Simulation summary

r²SCAN run on orthorhombic B₁₇Ba₃O₄ (space group Pmn2₁) finished: volume = 10.6 Å³ per atom
r²SCAN run on tetragonal Al₂Cr₃Mn (space group P4mm) finished: volume = 13.7 Å³ per atom
AM05 run on CdTe finished: volume = 34.7 Å³ per atom; vs experiment: volume = 34.01 Å³/atom (diffraction)
r²SCAN run on rhombohedral Li₂O₆PbU (space group R3) finished: volume = 12.2 Å³ per atom
GGA-PBEsol run on orthorhombic Na₂S₂Se₂SiZn (space group Fmm2), (010) in-plane biaxial strain of +2.4% finished: volume = 24.8 Å³ per atom
r²SCAN0 run on monoclinic H₆₂Mg₄₈O₁₄₇Si₃₄ (space group Pm) finished: volume = 9.9 Å³ per atom
GGA-PBEsol run on monoclinic CdMgSe₄Zn₂ (space group Cm) finished: volume = 24.7 Å³ per atom
r²SCAN run on orthorhombic AgNiY (space group Cmcm) finished: volume = 19.0 Å³ per atom